Sr3CaV4O12 (P2/m) by HSE => maximum magnitude of the atomic-sphere moment μ(V) 0.75 Bohr magnetons
GaSb (Pa-3), +0.8% biaxial strain in the (111) plane by GGA-PBEsol => electronic DOS in a window of about ±0.4 eV centered on the Fermi energy 0.207 states/eV per atom, E(ε) − E(0) 0.947 meV per atom, average in-plane normal stress (+ tensile, − compressive) 0.786 GPa
monoclinic ferrocene (C10H10Fe), pressurized to 4 GPa by HSE06+D3(BJ) (remark: without LO-TO splitting) => maximum zone-center phonon frequency (no LO-TO splitting) 3330 cm-1 [experimental value: C10H10Fe (P21/c) at ambient pressure: highest zone-centre phonon = 3105 cm⁻¹ (powder, 295 K, FTIR in KBr pellet)]
Fr3TiTe3 (C2/m) by r²SCAN+rVV10 => magnetization M 0.00 μB per atom
β-Ga2O3 (100) with a Ti2Ga overlayer by r²SCAN => interfacial energy -1.24 J/m²
Na4Sn4(C2O4)3F6 (P-1) by r²SCAN shifted to the HSE06 gap => zero-frequency electronic refractive index 1.78, optical dielectric constant 3.15, refractive index at a wavelength of 589 nm 1.83, optical anisotropy Δn in the long-wavelength limit 0.314, birefringence at a wavelength of 589 nm 0.363, reciprocal dispersive power 18
La2MgIr2 (P4/mbm) by r²SCAN => unscreened plasma energy of the conduction electrons 2.15 eV, lowest bare plasma energy over all polarisations 1.44 eV, energy of the lowest-lying plasmon 11.50 eV, solar absorptance of an opaque sample 42 %, visible light transmittance of a 10 nm film 17 %, spectral extent of optical hyperbolicity 0.00 eV
ScInSe2 (R-3m), (11-20) surface, 3.9 Å film by HSE => E_surf 0.33 J/m²
InGa7As8 (F-43m), electrons by r²SCAN+SOC (remark: The undoped crystal's own electrons and holes change the coefficient by 10 μV/K or more up to 10¹⁸ per cm³ at 900 K, and the second set's often at heavier doping and lower temperature too. Those values hang on the gap, and on giving electrons and holes the same relaxation time. r2SCAN usually makes a gap too narrow. HSE06 gives these bands a gap of 1.00 eV) => thermopower S with 1e+18 carriers/cm³ at 300 K -126 μV/K, thermopower S with 1e+19 carriers/cm³ at 300 K -40 μV/K
Ca4Mg3Cu2 (C2/m) by r²SCAN => Fermi-level DOS projected onto Ca 3d orbitals (per eV per Ca atom) 0.69, Fermi-level DOS projected onto Cu 3d orbitals (per eV per Cu atom) 0.061
K2USnTe4 (P2/m) by r²SCAN+rVV10 shifted to the HSE06 gap => refractive index at 589 nm normal to the ab plane 2.73, refractive index along the b axis at 589 nm 3.37, index of refraction for a-polarized light (589 nm) 3.28
Co7(TeO3)4Br6 (C2/c) by r²SCAN+U => Js 0.064 T
α-quartz-type gallium arsenate (P3_121), Cl_O, growth environment most conducive to this defect, lattice site 6c (0.1, 0.7, 0.79) by r²SCAN with HSE06 band edges => charge-state +1 formation energy (EF at the VB maximum) -1.57 eV, charge-state 0 formation energy (EF at the VB maximum) 2.59 eV, charge-state -1 formation energy (EF at the VB maximum) 6.50 eV
HfO2 (Pca21), Si on Hf's site next to a vacancy of Hf by HSE (remark: the host may rearrange around Si_Hf–v_Hf(0)) => net spin magnetic moment ms at defect charge 0 0 Bohr magnetons
Er2HfS5 (Pnma) by r²SCAN => m*h,∥c 0.56 m_e, b-axis hole effective mass 0.83 m_e, hole eff. mass (a direction) 0.96 m_e
Ba4PtBi2 (I-42d), temperature: 600, bands: hse06, carriers: electrons, doping: 19 by r²SCAN's bands fitted to HSE06's (with spin-orbit coupling) => band gap used in the calculation (HSE06 with spin-orbit coupling) 0.42 eV